First-principles data

- ZrZn2O4 [Imma]: PBEsol (remark: without LO-TO splitting) top zone-centre optical mode 655 cm^-1
- CaB2O2(OH)4 [C2/c]: r2SCAN (remark: without LO-TO splitting) top zone-centre optical mode 3698 cm^-1
- HfNi2Te3 [C2/m]: PET-OMat-S (machine-learned potential) (remark: without LO-TO splitting) top zone-centre optical mode 221 cm^-1
- dirubidium tetrachlorochromate [I4/mmm]: r2SCAN (remark: without LO-TO splitting) top zone-centre optical mode 270 cm^-1
- SnHfScN [P6_3mc]: MACE-MPA-0 (machine-learned potential) (remark: without LO-TO splitting) top zone-centre optical mode 407 cm^-1
- KI2 [R-3m]: PBEsol (remark: without LO-TO splitting) top zone-centre optical mode 161 cm^-1
- barium zincate [Cmcm], (010) in-plane biaxial strain of +2%, no out-of-plane cell relaxation: r2SCAN (remark: without LO-TO splitting) top zone-centre optical mode 616 cm^-1
- C40 CrSi2 [P6222]: HSE06 (remark: without LO-TO splitting) top zone-centre optical mode 511 cm^-1; vs expt.: highest zone-centre phonon 456 cm⁻¹ (single crystal, 295 K, circularly polarised Raman)
- Al5InP2As4 [Cm]: PET-MAD-S 1.6 (machine-learned potential) (remark: without LO-TO splitting) top zone-centre optical mode 409 cm^-1
- delafossite CuScO2 [R-3m], biaxial ε∥ = +1.5%, (11-20) plane: MACE-MPA-0 (machine-learned potential) (remark: without LO-TO splitting) top zone-centre optical mode 620 cm^-1
- MgCa2NAs [P4/mmm]: PET-OMat-S (machine-learned potential) (remark: without LO-TO splitting) top zone-centre optical mode 543 cm^-1
- Mn2CuGeS4 [I-42m]: r2SCAN (remark: without LO-TO splitting) top zone-centre optical mode 313 cm^-1
- SnIn2Br2I2 [C2/m]: SevenNet-l3i5 (machine-learned potential) (remark: without LO-TO splitting) top zone-centre optical mode 108 cm^-1
- α-germanium monosulfide, +0.8% axial strain in the [001] direction: LDA (remark: doubtful: it relaxed to a cell whose proportions differ from the given one's by over 8%; without LO-TO splitting) top zone-centre optical mode 316 cm^-1
- Zn2Rh4HfSi [P4/mmm]: HSE06 (remark: without LO-TO splitting) top zone-centre optical mode 295 cm^-1
- TlSbO3 [P-31c]: r2SCAN+rVV10 (remark: without LO-TO splitting) top zone-centre optical mode 663 cm^-1